Calculations on chalcopyrite cadmium silicon phosphide with PBEsol yield a lowest optical phonon at the zone centre (negative if imaginary) of 64.16 cm⁻¹, a mean lattice thermal conductivity at 300 K of 12.44 W/(m K), a lattice thermal conductivity across the c axis at 300 K of 12.84 W/(m K), a lattice thermal conductivity along the c axis at 300 K of 11.62 W/(m K) and a mean lattice thermal conductivity at 300 K with a single isotope of each element of 12.81 W/(m K). When it is measured, the thermal conductivity is 13.6 W/(m K) (295 K) and the thermal conductivity is 13.6 W/(m K) (chalcopyrite, single crystal).
With HSE06, we obtain for Cs2RbTlF4 (P2/m) a lowest optical phonon at the zone centre (negative if imaginary) of -36.97 cm⁻¹.
With HSE06, we obtain for half-Heusler PtHfGe (+3.6% [001] uniaxial strain, lateral dimensions fixed) a lowest optical phonon at the zone centre (negative if imaginary) of 156.5 cm⁻¹.
With r2SCAN+D3(BJ), we obtain for MnCaAs (No. 129) (remark: doubtful) a lowest optical phonon at the zone centre (negative if imaginary) of 110.2 cm⁻¹.
With r2SCAN, we obtain for NbHfLaO₆ (No. 163) a lowest optical phonon at the zone centre (negative if imaginary) of 66.43 cm⁻¹, a mean electronic relative permittivity of 4.311, a long-wavelength refractive index (mean over directions) of 2.076 and a birefringence (extraordinary less ordinary index) of -0.180.
Calculations on ZnFr₂F₅ (No. 123) (+2% [110] uniaxial strain, lateral dimensions fixed) with PBEsol yield a lowest optical phonon at the zone centre (negative if imaginary) of 38.32 cm⁻¹.
Calculations on PbAg₂SrGe (No. 44) (keeping the SrAg₂GaGe lattice) with r2SCAN yield a lowest optical phonon at the zone centre (negative if imaginary) of 50.24 cm⁻¹.
Calculations on GaLiCs₂Cl₆ (No. 164) with PET-OMat-S (machine-learned potential) yield a lowest optical phonon at the zone centre (negative if imaginary) of 34.13 cm⁻¹.
Calculations on ZnCdH2O2F2 (Pm) with SevenNet-0 (machine-learned potential) yield a lowest optical phonon at the zone centre (negative if imaginary) of 61.43 cm⁻¹.
With Stillinger-Weber (force field), we obtain for ordered ZnS₀.₄Se₀.₄Te₀.₂ (No. 160) (ε_biax = +3% in the (101̄0) plane, all other strains zero) a lowest optical phonon at the zone centre (negative if imaginary) of 46.00 cm⁻¹.
With SevenNet-l3i5+D3(BJ) (machine-learned potential), we obtain for Bi₂CaS₄ (No. 166) a lowest optical phonon at the zone centre (negative if imaginary) of 33.87 cm⁻¹.
Calculations on GaMoO4F (P4/nmm) with r2SCAN yield a lowest optical phonon at the zone centre (negative if imaginary) of -81.28 cm⁻¹.
With WC, we obtain for ZrAg₂P₂ (No. 164) a lowest optical phonon at the zone centre (negative if imaginary) of 100.3 cm⁻¹.
Calculations on Zr₂N₂Se (No. 194) with HSE06 yield a lowest optical phonon at the zone centre (negative if imaginary) of 72.61 cm⁻¹.
Calculations on AlMgNS (No. 123) with PBEsol yield a lowest optical phonon at the zone centre (negative if imaginary) of -280.5 cm⁻¹.
Calculations on Ti₆BSb₂ (No. 189) with PBEsol yield a lowest optical phonon at the zone centre (negative if imaginary) of 123.6 cm⁻¹.
Calculations on Heusler InPd₂Mn (at 5 gigapascals) with HSE06 yield a lowest optical phonon at the zone centre (negative if imaginary) of 120.7 cm⁻¹.
With MACE-MPA-0 (machine-learned potential), we obtain for GaAu₂Y₃ (No. 123) (+1.5% [100] uniaxial strain, lateral dimensions fixed) a lowest optical phonon at the zone centre (negative if imaginary) of 38.77 cm⁻¹.
Calculations on RuRb₄O₄ (No. 12) (+3.38% shear deformation between [100] and [010]) with r2SCAN yield a lowest optical phonon at the zone centre (negative if imaginary) of 73.66 cm⁻¹.
Calculations on Al₂Ga₅P₃Sb₄ (No. 160) (at 6 gigapascals) with r2SCAN yield a lowest optical phonon at the zone centre (negative if imaginary) of 29.58 cm⁻¹.
Calculations on RbCsMgBrCl3 (I4mm) with PBEsol+D3(BJ)+SOC yield a lowest optical phonon at the zone centre (negative if imaginary) of 48.50 cm⁻¹.
Calculations on NbTa₂N₃ (No. 8) with PBEsol yield a lowest optical phonon at the zone centre (negative if imaginary) of 176.7 cm⁻¹.
Calculations on alpha-germanium monotelluride (-0.5% uniaxial strain parallel to [11̄00]) with MACE-MPA-0 (machine-learned potential) yield a lowest optical phonon at the zone centre (negative if imaginary) of 108.8 cm⁻¹.
With PET-OMat-S (machine-learned potential), we obtain for CuCo₄Lu₅ (No. 123) a lowest optical phonon at the zone centre (negative if imaginary) of 38.00 cm⁻¹.